First-principles data

cubic Ca<sub>3</sub>Ru<sub>4</sub>Si<sub>4</sub> (calcium ruthenium silicide) (I-43m, no. 217)
functional: r2SCAN
average Bader charge of Ca: 1.40 e
average Bader charge of Ru: -1.21 e
average Bader charge of Si: 0.16 e

hexagonal Mn<sub>2</sub>Co<sub>3</sub>Si (manganese cobalt silicide) (P6<sub>3</sub>/mmc, no. 194), double counting: fixed, bands: r2scan, kelvin: 600, wavelength: 5000
functional: r²SCAN+DMFT at 600 K with a fixed double counting, paramagnetic, from the conductivity under 0.5 eV
plasma energy from the DMFT conductivity integrated up to 0.5 eV: 4.65 eV

tetragonal FrK<sub>2</sub>CrO<sub>4</sub> (francium potassium chromium oxide) (I-42m, no. 121)
functional: r²SCAN+U
Θ<sub>CW</sub>: -0.89 K

Bi4TeS5 (C2/m), holes
functional: HSE06+SOC
thermopower at room temperature for a doping level of 1e+18 cm⁻³: 482 uV/K
thermopower at room temperature for a doping level of 1e+19 cm⁻³: 296 uV/K
thermopower at room temperature for a doping level of 1e+20 cm⁻³: 143 uV/K
thermopower at room temperature for a doping level of 1e+21 cm⁻³: 35 uV/K

rhombohedral Cu (R-3m, no. 166), (01-12) slab, top layer Cu, then Cu and Cu
functional: r2SCAN
E<sub>vac</sub> − E<sub>F</sub>: 4.6 eV
measured: Cu (phase not stated): work function = 4.65 eV (clean surface in vacuum)

trigonal YInTeO<sub>6</sub> (P-31c, no. 163), at 600 K
functional: r2SCAN
lattice thermal conductivity κ<sub>L</sub> of an individual 100 nm crystallite along the a axis: 3.5 W/m-K
intragrain lattice thermal conductivity along b for a grain size of 100 nm: 3.5 W/m-K
grain-interior phonon thermal conductivity parallel to c at 100 nm grain size: 2.7 W/m-K

monoclinic Y<sub>3</sub>Te<sub>4</sub> (yttrium telluride) (C2/m, no. 12)
functional: r²SCAN+rVV10
spectral reflectance R(λ) at 450 nm: 33 %
spectral reflectance R(λ) at 550 nm: 29 %
spectral reflectance R(λ) at 633 nm: 22 %
spectral reflectance R(λ) at 650 nm: 21 %

cubic Ba<sub>2</sub>GdCmO<sub>6</sub> (Fm-3m, no. 225)
functional: r2SCAN
Ba 5p electron count per atom (filled states): 5.9
centroid of the occupied Ba 5p PDOS (E<sub>F</sub> = 0): -12.50 eV
Gd 5d electron count per atom (filled states): 1.3
centroid of the occupied Gd 5d PDOS (E<sub>F</sub> = 0): -3.48 eV
Gd 4f electron count per atom (filled states): 7.0
centroid of the occupied Gd 4f PDOS (E<sub>F</sub> = 0): -2.90 eV

tetragonal intermetallic TiIrAuZn (P4mm, no. 99)
functional: r2SCAN
Zn 3d electron count per atom (filled states): 10
centroid of the occupied Zn 3d PDOS (E<sub>F</sub> = 0): -7.58 eV

monoclinic La<sub>2</sub>NiPtO<sub>6</sub> (lanthanum nickel platinum oxide) (P2<sub>1</sub>/c, no. 14), (011) slab
functional: r2SCAN
specific surface energy: 1.4 J/m2

petzite Ag3AuTe2
functional: HSE06
computed electronic band gap: 0.6 eV
measured: band gap = 0.58 eV (cubic petzite, powder, 300 K, UV-Vis-NIR diffuse reflectance)

monoclinic CsUTe<sub>2</sub>Cl (P2<sub>1</sub>/m, no. 11)
functional: r²SCAN+rVV10 shifted to the HSE06 gap
computed blueshift of the absorption onset from the bandgap: 0.18 eV
coefficient of direct absorption for 589 nm light: 6.5 per μm
ideal solar cell efficiency η (thickness L = 0.5 μm, direct absorption): 24.9 %

Cu2ZrSe3 (C2/m), electrons
functional: HSE06+SOC
thermopower at room temperature for a doping level of 1e+18 cm⁻³: -494 uV/K
thermopower at room temperature for a doping level of 1e+19 cm⁻³: -298 uV/K
thermopower at room temperature for a doping level of 1e+20 cm⁻³: -126 uV/K
thermopower at room temperature for a doping level of 1e+21 cm⁻³: -16 uV/K

tetragonal SrRh<sub>2</sub>SnP (strontium rhodium tin phosphide) (P4/nmm, no. 129)
functional: r2SCAN
Sr 4d projected DOS at the Fermi level (states/eV per Sr atom): 0.44
Rh 4d projected DOS at the Fermi level (states/eV per Rh atom): 0.74
Sn 5s projected DOS at the Fermi level (states/eV per Sn atom): 0.036
Sn 5p projected DOS at the Fermi level (states/eV per Sn atom): 0.46
P 3p projected DOS at the Fermi level (states/eV per P atom): 0.44

trigonal intermetallic Sc<sub>3</sub>Mg<sub>2</sub>In (P-3m1, no. 164), isolated Cu impurity
functional: r2SCAN
remark: it replaces Mg; with a chemical potential of -0.01 eV for the replaced atom
solution energy E<sub>sol</sub> (elemental solute reference): -0.09 eV

Ba4PbTi3O12 (Pm)
functional: PBEsol
atomic volume: 13 A^3/atom

trigonal Ti<sub>2</sub>SnO<sub>6</sub> (titanium tin oxide) (P-31m, no. 162)
functional: AMSET (on r²SCAN+U's bands)
electron drift mobility in the PV cell: 55.6 cm² V⁻¹ s⁻¹
hole mobility in the cell: 25.9 cm² V⁻¹ s⁻¹

tetragonal LiSiBO<sub>4</sub> (I-4, no. 82)
functional: r2SCAN
mean polar LO phonon energy: 108 meV

hexagonal Cs<sub>2</sub>NaAu<sub>3</sub>(CN)<sub>6</sub> (P6<sub>3</sub>/mmc, no. 194)
functional: r2SCAN
abs(C<sub>Q</sub>) for Na: 0.310 MHz
maximum sodium nuclear quadrupole resonance (NQR) frequency: 0.155 MHz
η of the EFG at C: 0.00
electric field gradient (EFG) V<sub>zz</sub> at nitrogen nuclei: -7.87 ×10²¹ V/m²
η of the EFG at N: 0.13

tetragonal ThNI (P4/nmm, no. 129), electron transport
functional: HSE06+SOC
thermopower at room temperature for a doping level of 1e+18 cm⁻³: -475 uV/K
thermopower at room temperature for a doping level of 1e+19 cm⁻³: -280 uV/K
thermopower at room temperature for a doping level of 1e+20 cm⁻³: -110 uV/K
thermopower at room temperature for a doping level of 1e+21 cm⁻³: -58 uV/K

trigonal AgScP<sub>2</sub>S<sub>6</sub> (P-31c, no. 163), neutral P monovacancy, P-rich
functional: r²SCAN+rVV10
formation energy before relaxation: 6.38 eV
change in net magnetisation: 1 μ_B

tetragonal intermetallic V<sub>5</sub>Cr<sub>4</sub>Fe (P4/mmm, no. 123)
functional: r2SCAN
mean atoms-in-molecules (AIM) basin volume for V: 11.3 Å^3
mean atoms-in-molecules (AIM) basin volume for Cr: 13.9 Å^3
mean atoms-in-molecules (AIM) basin volume for Fe: 14.8 Å^3

trigonal TaV<sub>2</sub>Se<sub>2</sub>S<sub>4</sub> (P3m1, no. 156)
functional: r²SCAN+rVV10
spin polarization of the current: -18 %

wurtzite-stannite Cu<sub>2</sub>ZnSiSe<sub>4</sub>, Mg on the Cu site, in the growth that favours it most
functional: r²SCAN with HSE06 band edges
formation energy (E<sub>F</sub> = E<sub>g</sub>/2): 0.98 eV